First-principles data

Q: What does HSE06 give for Sr5Nb4O15 (P-3c1)?
A: The calculated smallest valence-to-conduction band separation at the same k-point is 4.42 eV.
Experiment gives it a band gap of 4.04 eV (powder, diffuse reflectance onset).

Q: What does HSE06 give for RaLaBr5 (C2/c)?
A: The calculated smallest valence-to-conduction band separation at the same k-point is 4.52 eV, the bandgap calculated with spin–orbit coupling (SOC) is 4.43 eV and the calculated Eg^dir (with SOC) is 4.43 eV.

Task: estimate the r2SCAN result for ZrSrSi2O7 (P21/c).
Answer: calculated smallest valence-to-conduction band separation at the same k-point 5.54 eV

Task: estimate the GW (G₀W₀@r²SCAN) result for the magnesium zinc nitride Mg2ZnN2 (I4/mmm).
Answer: calculated smallest valence-to-conduction band separation at the same k-point 1.68 eV, quasiparticle weight at the valence band maximum 0.73, QP weight at the CBM 0.79, bandgap calculated with spin–orbit coupling (SOC) 1.61 eV and calculated Eg^dir (with SOC) 1.68 eV

Task: estimate the HSE06 result for Nd3TaO7 (Cmcm) (remark: 4f levels left out).
Answer: calculated smallest valence-to-conduction band separation at the same k-point 4.97 eV, bandgap calculated with spin–orbit coupling (SOC) 4.91 eV and calculated Eg^dir (with SOC) 4.91 eV

Q: What does HSE06 give for T′-Sm2CuO4 (I4/mmm) (remark: 4f levels left out)?
A: The calculated smallest valence-to-conduction band separation at the same k-point is 2.96 eV.

Q: What does HSE06 give for BaEuO2H2Cl2 (P3m1)?
A: The calculated smallest valence-to-conduction band separation at the same k-point is 2.61 eV.

Q: What does HSE06 give for Sr2LiNTe (P4/mmm)?
A: The calculated smallest valence-to-conduction band separation at the same k-point is 0.96 eV, the bandgap calculated with spin–orbit coupling (SOC) is 0.92 eV and the calculated Eg^dir (with SOC) is 0.92 eV.

Task: estimate the HSE06 result for C2H8CoMoN2O4 (P21/c).
Answer: calculated smallest valence-to-conduction band separation at the same k-point 3.83 eV

Task: estimate the HSE06 result for Si4C2ON2 (Pnma).
Answer: calculated smallest valence-to-conduction band separation at the same k-point 4.19 eV

Q: What does HSE06 give for Ag2YSbS4 (P2/m)?
A: The calculated smallest valence-to-conduction band separation at the same k-point is 1.62 eV, the bandgap calculated with spin–orbit coupling (SOC) is 0.79 eV and the calculated Eg^dir (with SOC) is 1.59 eV.

Q: What does HSE06 give for Mn2CrV3P6O24 (P1)?
A: The calculated smallest valence-to-conduction band separation at the same k-point is 1.78 eV.

Q: What does HSE06+D3 give for zinc-blende InAs (F-43m)?
A: The calculated smallest valence-to-conduction band separation at the same k-point is 0.60 eV, the bandgap calculated with spin–orbit coupling (SOC) is 0.47 eV, the mass density is 5.76 g/cc and the energy above the lowest-energy combination of other phases is -219 meV atom⁻¹.
In experiments on it, the band gap is 0.36 eV (zinc blende), the band gap is 0.35 eV (zincblende, 300 K) and the density is 5.67 g/cm³ (cubic, 298 K).

Task: estimate the HSE06 result for the ytterbium aluminum oxide YbAl2O4 (P21).
Answer: calculated smallest valence-to-conduction band separation at the same k-point 1.67 eV, bandgap calculated with spin–orbit coupling (SOC) 1.07 eV and mass density 5.26 g/cc

Q: What does HSE06 give for the cesium cobalt protactinium oxide CsCo2PaO6 (Cmcm)?
A: The calculated smallest valence-to-conduction band separation at the same k-point is 3.44 eV and the bandgap calculated with spin–orbit coupling (SOC) is 3.31 eV.

Task: estimate the PBEsol result for the calcium aluminum oxide CaAl2O4 (P21/m).
Answer: calculated smallest valence-to-conduction band separation at the same k-point 5.12 eV

Task: estimate the HSE06 result for the lithium zinc indium sulfide LiZn2InS4 (I-42m).
Answer: calculated smallest valence-to-conduction band separation at the same k-point 3.23 eV and bandgap calculated with spin–orbit coupling (SOC) 3.21 eV

Q: What does GW (G₀W₀@r²SCAN) give for the barium zirconium oxide Ba6ZrO8 (Fm-3m)?
A: The calculated smallest valence-to-conduction band separation at the same k-point is 4.41 eV, the quasiparticle weight at the valence band maximum is 0.76, the QP weight at the CBM is 0.84, the bandgap calculated with spin–orbit coupling (SOC) is 4.34 eV and the calculated Eg^dir (with SOC) is 4.34 eV.

Task: estimate the r²SCAN+U result for the cesium titanium fluoride Cs3TiF6 (Immm).
Answer: calculated smallest valence-to-conduction band separation at the same k-point 1.94 eV

Task: estimate the HSE06 result for PaOSCl (R3m).
Answer: calculated smallest valence-to-conduction band separation at the same k-point 3.01 eV, bandgap calculated with spin–orbit coupling (SOC) 2.48 eV and calculated Eg^dir (with SOC) 2.79 eV

Q: What does HSE06 give for the rubidium potassium aluminum chloride Rb2KAlCl6 (Fm-3m)?
A: The calculated smallest valence-to-conduction band separation at the same k-point is 6.19 eV and the bandgap calculated with spin–orbit coupling (SOC) is 6.16 eV.

Q: What does HSE06 give for the americium tantalum oxide Am3TaO6 (P21/c)?
A: The calculated smallest valence-to-conduction band separation at the same k-point is 0.96 eV.

Task: estimate the HSE06 result for the potassium cadmium bromide K4CdBr6 (R-3c).
Answer: calculated smallest valence-to-conduction band separation at the same k-point 4.64 eV and bandgap calculated with spin–orbit coupling (SOC) 4.46 eV

Task: estimate the HSE06 result for the rubidium actinium bismuth selenide Rb3Ac2BiSe6 (C2/m).
Answer: calculated smallest valence-to-conduction band separation at the same k-point 3.63 eV, bandgap calculated with spin–orbit coupling (SOC) 2.74 eV and calculated Eg^dir (with SOC) 2.76 eV

Q: What does HSE06 give for the strontium palladium oxide Sr6Pd5O15 (C2)?
A: The calculated smallest valence-to-conduction band separation at the same k-point is 2.55 eV and the bandgap calculated with spin–orbit coupling (SOC) is 2.51 eV.

Task: estimate the r²SCAN+U result for the gallium titanium oxide Ga2Ti2O7 (P-1).
Answer: calculated smallest valence-to-conduction band separation at the same k-point 3.66 eV

Q: What does r²SCAN+rVV10 give for C10H18O6Zn (P21/c)?
A: The calculated smallest valence-to-conduction band separation at the same k-point is 3.19 eV.

Q: What does HSE06 give for K2CaOsO6 (Fm-3m)?
A: The calculated smallest valence-to-conduction band separation at the same k-point is 2.09 eV.

Q: What does HSE06 give for C10H5Cl4NS2 (P21)?
A: The calculated smallest valence-to-conduction band separation at the same k-point is 3.64 eV and the bandgap calculated with spin–orbit coupling (SOC) is 3.53 eV.

Task: estimate the r²SCAN+rVV10 result for Tl3AgI5 (P-62c).
Answer: calculated smallest valence-to-conduction band separation at the same k-point 1.17 eV and bandgap calculated with spin–orbit coupling (SOC) 0.91 eV

Task: estimate the HSE06 result for LaInTe2 (R3m).
Answer: calculated smallest valence-to-conduction band separation at the same k-point 1.86 eV, bandgap calculated with spin–orbit coupling (SOC) 0.70 eV and calculated Eg^dir (with SOC) 1.75 eV

Q: What does HSE06 give for BiSn4PTe4 (Cm)?
A: The calculated smallest valence-to-conduction band separation at the same k-point is 0.29 eV.